compound & symmetry & theory & remark & result & experiment \\
\hline
ErCrO$_3$ & #62 & r2SCAN+U and HSE06 & - & static k value 15.4 & static permittivity 23 (polycrystal, impedance spectroscopy) \\
BaSe2 & C2/c & r2SCAN+rVV10 shifted to the HSE06 gap & - & n$_∞$ 2.51; electronic contribution to the dielectric constant 6.32; index of refraction at 589 nm 3.21; birefringence in the long-wavelength limit 0.848; Δn(589 nm) 1.903; threshold energy for direct absorption of 1 per micrometer 1.97 eV & - \\
CaAgP (10$\bar{1}$0)/BaSnO$_3$ (100) & - & r2SCAN+rVV10 with HSE06 band edges & - & valence-band offset (film minus the substrate) 3.17 eV; conduction-band offset (film minus the substrate) 0.727 eV & - \\
MgIn$_5$Sn$_4$ & #123 & r2SCAN meta-GGA & - & absorption cross section per unit volume of a small sphere in water from 400 to 700 nm 4.7 μm²/μm³; absorption cross section per unit volume of a small sphere in water from 700 to 1350 nm 1.1 μm²/μm³ & - \\
Tl$_2$MnBr$_3$F & #71 & r2SCAN+U+rVV10 & - & energy above the ground-state hull 28 meV/atom; volumetric mass density 6.32 g cm⁻³; formation energy per atom including spin-orbit coupling -1.375 eV per atom & - \\
BaYPdTe$_3$ & #63 & r2SCAN+rVV10 & - & optical dielectric constant (real part, 633 nm) 8.1; imaginary part of the dielectric constant at a wavelength of 633 nm 3.1 & - \\
La$_4$Ti$_5$Si$_4$O$_{22}$ & #12 & r2SCAN meta-GGA & the magnetic order is undecided & maximum local magnetic moment 0.68 μ_B; saturation magnetic polarisation J$_s$ 0.00 T; energy change from FM to the most stable non-FM ordering -13 meV per magnetic atom & - \\
MgFe$_6$P$_4$ & #187 & r2SCAN meta-GGA & - & absorption cross section per unit volume of a small sphere in water from 400 to 700 nm 14 μm²/μm³; absorption cross section per unit volume of a small sphere in water from 700 to 1350 nm 5.3 μm²/μm³ & - \\